DFT results

## Y₂ZrGeSe₆ (C2/m)
r2SCAN+rVV10 results
volume: 27 Å³ per atom

## orthorhombic YFO
RPBE results
volume: 12 Å³ per atom
measured: volume 11.19 Å³/atom (diffraction)

## Cs₂PdF₆ (P3̄m1), under an applied pressure of 5 GPa
DFT (r2SCAN) results
volume: 16 Å³ per atom
measured: Cs2PdF6 (Fm-3m) at ambient pressure: volume 20.25 Å³/atom (diffraction)

## Mg₂LaBiO₆ (R3̄)
hybrid DFT (HSE06) results
volume: 14 Å³ per atom